{"compound": "Bf-TiB", "method": "PBEsol+DMFT", "electronic heat capacity coefficient γ [mJ/(mol K²)]": 2.698, "measured": "TiB (Pnma): Sommerfeld coefficient 2.96 mJ/(mol K²)"}
{"compound": "MnGaNbO6", "space_group": "P4_2nm, No. 102", "method": "r2SCAN+U", "vibrational entropy (50 K) [J/(mol K)]": 5.4, "vibrational entropy (100 K) [J/(mol K)]": 27.0, "vibrational entropy (200 K) [J/(mol K)]": 88.2, "vibrational entropy (298 K) [J/(mol K)]": 145.8, "vibrational entropy (600 K) [J/(mol K)]": 277.2, "vibrational entropy (1000 K) [J/(mol K)]": 386.1}
{"compound": "BaS3", "space_group": "Aea2", "method": "r2SCAN+rVV10", "vibrational entropy (50 K) [J/(mol K)]": 24.0, "vibrational entropy (100 K) [J/(mol K)]": 58.4, "vibrational entropy (200 K) [J/(mol K)]": 109.6, "vibrational entropy (298 K) [J/(mol K)]": 144.4, "vibrational entropy (600 K) [J/(mol K)]": 210.8, "vibrational entropy (1000 K) [J/(mol K)]": 260.8}
{"compound": "RuBr3", "space_group": "P63/mcm", "method": "r2SCAN+rVV10", "vibrational entropy (50 K) [J/(mol K)]": 24.4, "vibrational entropy (100 K) [J/(mol K)]": 61.2, "vibrational entropy (200 K) [J/(mol K)]": 117.2, "vibrational entropy (298 K) [J/(mol K)]": 154.4, "vibrational entropy (600 K) [J/(mol K)]": 222.0, "vibrational entropy (1000 K) [J/(mol K)]": 272.8}
{"compound": "Ni2Se3", "space_group": "R-3c, No. 167", "method": "PBEsol+DMFT", "electronic heat capacity coefficient γ [mJ/(mol K²)]": 7.165}
{"compound": "Mg3Ru3Ga2B", "space_group": "P-62m, No. 189", "method": "r2SCAN", "energy above hull [meV/atom]": 54, "cohesive energy [eV/atom]": 4.25, "states at Fermi level [per eV per atom]": 0.47, "unenhanced Sommerfeld coefficient [mJ/(mol K²)]": 9.99, "density [g/cm³]": 7.01}
{"compound": "TiVB4", "space_group": "P6/mmm, No. 191", "method": "r2SCAN, harmonic, at constant volume", "harmonic heat capacity at 298 K by r2SCAN [J/(mol K)]": 87.6}
{"compound": "Ag3Sn alloyed with Ni at 4 of 18 Ag positions and Pb at 1 of 6 Sn positions", "method": "r2SCAN", "remark": "it fails the test of stability", "volume change on forming from the elements [%]": -7.07, "heat of formation [eV/atom]": 0.0243, "energy above competing phases [eV/atom]": 0.11}
{"compound": "MnFeAlB2", "space_group": "Amm2, No. 38", "method": "r2SCAN", "energy above hull [meV/atom]": 3, "cohesive energy [eV/atom]": 5.13, "states at Fermi level [per eV per atom]": 0.24, "unenhanced Sommerfeld coefficient [mJ/(mol K²)]": 2.85, "density [g/cm³]": 5.76}
{"compound": "Heusler VCo2Ga", "system": "(110) facet, 8.0 Å film", "method": "PBEsol+DMFT", "electronic heat capacity coefficient γ [mJ/(mol K²)]": 17.160}
{"compound": "Ti2InN MAX phase", "method": "PBEsol+DMFT", "electronic heat capacity coefficient γ [mJ/(mol K²)]": 6.872}
{"compound": "CePu3Br8", "space_group": "C2/m", "method": "r2SCAN+rVV10", "energy above hull [meV/atom]": 65, "cohesive energy [eV/atom]": 4.08, "states at Fermi level [per eV per atom]": 0.23, "unenhanced Sommerfeld coefficient [mJ/(mol K²)]": 6.6, "density [g/cm³]": 6.36, "formation energy with spin-orbit coupling [eV/atom]": -1.738}
{"compound": "Ir3InGa2", "space_group": "P4/mmm", "method": "r2SCAN", "energy above hull [meV/atom]": 14, "cohesive energy [eV/atom]": 5.27, "states at Fermi level [per eV per atom]": 0.29, "unenhanced Sommerfeld coefficient [mJ/(mol K²)]": 4.08, "density [g/cm³]": 15.51, "formation energy with spin-orbit coupling [eV/atom]": -0.333}
{"compound": "Sr2GaSn2", "space_group": "C2/m, No. 12", "method": "r2SCAN", "energy above hull [meV/atom]": 68, "cohesive energy [eV/atom]": 3.22, "states at Fermi level [per eV per atom]": 0.24, "unenhanced Sommerfeld coefficient [mJ/(mol K²)]": 2.85, "density [g/cm³]": 5.28, "formation energy with spin-orbit coupling [eV/atom]": -0.633}
{"compound": "HfMn2", "space_group": "P6_3/mmc, No. 194", "method": "r2SCAN", "energy above hull [meV/atom]": 0.0, "cohesive energy [eV/atom]": 4.46, "states at Fermi level [per eV per atom]": 0.49, "unenhanced Sommerfeld coefficient [mJ/(mol K²)]": 3.48, "density [g/cm³]": 10.08, "formation energy with spin-orbit coupling [eV/atom]": -0.195, "measured": "formation enthalpy -61 kJ/mol (by direct synthesis calorimetry)"}
{"compound": "Ti3NbC4", "space_group": "Cmmm, No. 65", "method": "r2SCAN", "energy above hull [meV/atom]": 1, "cohesive energy [eV/atom]": 7.29, "states at Fermi level [per eV per atom]": 0.23, "unenhanced Sommerfeld coefficient [mJ/(mol K²)]": 4.24, "density [g/cm³]": 5.66}
{"compound": "Ba2PdPaO6", "space_group": "P4/mmm, No. 123", "method": "r2SCAN", "energy above hull [meV/atom]": 38, "cohesive energy [eV/atom]": 5.94, "states at Fermi level [per eV per atom]": 0.08, "unenhanced Sommerfeld coefficient [mJ/(mol K²)]": 1.8, "density [g/cm³]": 7.56, "formation energy with spin-orbit coupling [eV/atom]": -2.794}
{"compound": "Ce3PdPt2Sn3", "space_group": "P-62m, No. 189", "method": "r2SCAN", "energy above hull [meV/atom]": 0.0, "cohesive energy [eV/atom]": 5.19, "states at Fermi level [per eV per atom]": 0.45, "unenhanced Sommerfeld coefficient [mJ/(mol K²)]": 9.54, "density [g/cm³]": 10.1, "formation energy with spin-orbit coupling [eV/atom]": -1.040}
{"compound": "Ag2MnAsS4", "space_group": "I-4, No. 82", "method": "r2SCAN", "energy above hull [meV/atom]": 89, "cohesive energy [eV/atom]": 3.27, "states at Fermi level [per eV per atom]": 0.019, "unenhanced Sommerfeld coefficient [mJ/(mol K²)]": 0.40, "density [g/cm³]": 4.35}
{"compound": "amorphous AlTaOx (Al:Ta = 51:49)", "method": "r2SCAN+rVV10", "remark": "a learned potential made the glass", "vibrational entropy at 300 K [k_B per atom]": 2.07, "zero-point energy [meV/atom]": 80.5}
{"compound": "Sc2AlSi2", "space_group": "P4/mbm, No. 127", "method": "r2SCAN", "energy above hull [meV/atom]": 0.0, "cohesive energy [eV/atom]": 4.94, "states at Fermi level [per eV per atom]": 0.31, "unenhanced Sommerfeld coefficient [mJ/(mol K²)]": 3.60, "density [g/cm³]": 3.32}
{"compound": "LaAgZn", "space_group": "Pnma, No. 62", "method": "r2SCAN", "energy above hull [meV/atom]": 6, "cohesive energy [eV/atom]": 3.10, "states at Fermi level [per eV per atom]": 0.59, "unenhanced Sommerfeld coefficient [mJ/(mol K²)]": 4.14, "density [g/cm³]": 7.43}
{"compound": "KNaPrNbO5", "space_group": "P4/nmm, No. 129", "method": "r2SCAN", "isochoric heat capacity (50 K) [J/(mol K)]": 37.8, "isochoric heat capacity (100 K) [J/(mol K)]": 90.9, "isochoric heat capacity (200 K) [J/(mol K)]": 152.1, "isochoric heat capacity (298 K) [J/(mol K)]": 181.8, "isochoric heat capacity (600 K) [J/(mol K)]": 211.5, "isochoric heat capacity (1000 K) [J/(mol K)]": 219.6}
{"compound": "V8Ni", "space_group": "I4/mmm, No. 139", "method": "r2SCAN, quasi-harmonic to first order, at constant pressure, with the electrons' part, if any", "heat capacity at constant pressure at 300 K by r2SCAN [J/(mol K)]": 213.3}